Computed values

[PET-OMAD-S (machine-learned potential)] Cd₂MgS₃ [No. 156]: volume per atom = 24 Å3/atom
[DFT (r2SCAN)] cubic strontium zirconium trioxide [No. 221]: calculated smallest direct gap = 4.212 eV
[DFT-PBE] α-GeTe [R3m], +2% biaxial strain in the (0001) plane: volume per atom = 28 Å3/atom; vs expt.: unstrained GeTe (Fm-3m): volume = 27.16 Å³/atom (diffraction)
[DFT (LDA)] NaCrSe₂ [No. 166]: largest single-site spin moment (m_max) = 3.016 μB; vs expt.: ordered moment = 2.3 μB (for Cr, neutron diffraction)